Formula; Symmetry; Case; Functional; Remark; Result; experimental value
CdHgTe2(11-20); R3m; top layer CdHgTe2, then CdHgTe2, from the bulk band edges; HSE06 hybrid DFT; -; surface electron affinity 4.8 eV; -
Co9NbV2; P4/mmm; -; r2SCAN meta-GGA; -; "occupation n_4d per Nb atom 4.4; niobium 4d band centre (filled states only, Fermi level at zero) -3.48 eV; occupation n_3d per V atom 3.9; vanadium 3d band centre (filled states only, Fermi level at zero) -2.83 eV; occupation n_3d per Co atom 7.9; cobalt 3d band centre (filled states only, Fermi level at zero) -2.32 eV"; -
C12H18N2O2; P2_1/c; -; r2SCAN+rVV10; -; theoretical band-gap energy 5.0 eV; -
GeLiO5Ta; C2/c; -; r2SCAN shifted to the HSE06 gap; -; "photon energy hν at the 1 per micron onset of direct absorption 5.95 eV; theoretical absorption onset energy minus bandgap 0.45 eV; photon energy hν at the 10 per micron onset of direct absorption 6.17 eV; direct absorption coefficient at 589 nm 0.00 per μm; ideal solar cell efficiency for a 0.5 μm thick absorber with direct absorption only 0.0 %"; -
Ga3Si3Y10; P-62m; -; r2SCAN meta-GGA; -; "worst-axis ρ0λ 126 ×10⁻¹⁶ Ω m²; degree of transport spin polarisation -14 %"; -
Ca2Cu3Rh; R-3m; -; r2SCAN meta-GGA; -; "average Bader charge of Ca 1.28 e; average Bader charge of Rh -1.18 e; average Bader charge of Cu -0.46 e"; -
Ge8SiC; Imm2; -; r2SCAN meta-GGA; -; "unit-cell parameter a 3.840 Å; lattice constant b 3.842 Å; lattice parameter c 27.28 Å; mass density 5.125 g/cm³; mean nearest-neighbour distance 2.333 Å; minimum first-shell distance around C 2.187 Å"; -
KLiS2Zn; I-4m2; -; r2SCAN meta-GGA; -; "minimum lithium–sulfur bond distance d_min 2.38 Å; minimum zinc–sulfur bond distance d_min 2.38 Å; minimum potassium–sulfur bond distance d_min 3.41 Å"; -
Al5Rh2(0001); P6_3/mmc; top layer Al, then 3 Al and, on the other side, top layer 3 Al, then Rh4Al3; r2SCAN meta-GGA; -; "average surface energy 1.49 J m⁻²; tensile surface stress averaged over both faces and all in-plane directions 0.7 N/m"; -
Au(111) on HfO2(111) (baddeleyite structure); -; -; r2SCAN+rVV10; this method failed a lab check: a work of adhesion's change between two substrates; "work of separation (WoS) 0.69 J m⁻²; W_adh (upper limit 2 × metal surface energy) 0.69 J m⁻²; Young–Dupré contact angle 116 °"; -
BaBi2Pd4(110); I4/mcm; -; r2SCAN meta-GGA; -; workfunction 2.3 eV; -
BaCuS3Sc; Cmcm; La_Ba, in the growth that favours it most; r2SCAN with HSE06 band edges; -; "defect formation energy at the valence band maximum (q = +1) -0.73 eV; defect formation energy at the valence band maximum (q = 0) 1.01 eV"; -
Cs3AuSn4; Pmmn; -; r2SCAN meta-GGA; -; "occupation n_5p per Cs atom 6.0; centre of gravity of the occupied Cs 5p states with respect to the top of the valence band -9.61 eV; occupation n_5d per Au atom 9.7; centre of gravity of the occupied Au 5d states with respect to the top of the valence band -3.83 eV; occupation n_5s per Sn atom 1.6; centre of gravity of the occupied Sn 5s states with respect to the top of the valence band -6.09 eV"; -
Rb2PdF6; Fm-3m; -; r2SCAN meta-GGA; -; bulk modulus B0 20 GPa; -
AgCu2PSe4; I-42m; -; PET-MAD-S 1.6+D3(BJ) (machine-learned potential); -; min. optical phonon freq. at Γ (imag. as negative) 22.98 cm^-1; -
La2TiO5; Pnma; (001) surface, ending in O over La, from the bulk band edges; HSE06 hybrid DFT; -; surface ionisation energy 6.0 eV; -
Na3Eu(PO4)2; C2/m; -; r2SCAN meta-GGA; -; "Vzz(P) 0.87 ×10²¹ V/m²; ηQ(P) 0.95"; -
β-strontium orthosilicate; -; -; r2SCAN shifted to the HSE06 gap; -; "long-wavelength index of refraction 1.73; electronic dielectric constant 2.98; 589 nm refractive index 1.74; birefringence Δn at long wavelengths 0.022; birefringence at a wavelength of 589 nm 0.023; Abbe number (νd) 61"; refractive index = 1.727 (at 656 nm, middle principal value, dispersion immersion method)
MnP2Zn2; P-3m1; -; r2SCAN+rVV10; -; theoretical minimum vertical gap between the valence and conduction bands 1.05 eV; -
P41212 SiO2(100) on Fm-3m SrO(100), fit 2; -; -; r2SCAN+rVV10; -; minimum atom–atom distance between film and substrate 1.61 Å; -
Cu6LaP2; P4/mmm; -; r2SCAN meta-GGA; -; "shear modulus G 42.7 GPa; tensile modulus 114 GPa; lateral contraction ratio ν 0.33; mass density 7.34 g/cm³; bulk modulus −V(∂P/∂V) 113 GPa; elastic anisotropy (universal index) 1.7"; -
C5H7N3S; P2_1/c; -; r2SCAN+rVV10; -; atomic volume 10 Å³/atom; volume = 10.14 Å³/atom (153 K, diffraction)
CuInSe3Zr; Cmcm; holes; r2SCAN with spin–orbit coupling; The undoped crystal's own electrons and holes change the coefficient by 10 μV/K or more up to 10¹⁹ per cm³ at 600 K and up to 10²⁰ at 900 K, and the second set's often at heavier doping and lower temperature too. Those values hang on the gap, and on giving electrons and holes the same relaxation time. r2SCAN usually makes a gap too narrow. HSE06 gives these bands a gap of 0.78 eV; "Seebeck coefficient (1e+18 cm⁻³ doping, 300 K) 486 μV/K; Seebeck coefficient (1e+19 cm⁻³ doping, 300 K) 296 μV/K; Seebeck coefficient (1e+20 cm⁻³ doping, 300 K) 137 μV/K; Seebeck coefficient (1e+21 cm⁻³ doping, 300 K) 43 μV/K"; -
AuSn; Fm-3m; Sn-119 Moessbauer spectrometry; r2SCAN meta-GGA; -; "tin isomer shift referenced to SnO2 or CaSnO3 2.40 mm/s; ΔEQ(Sn) 0.00 mm/s"; -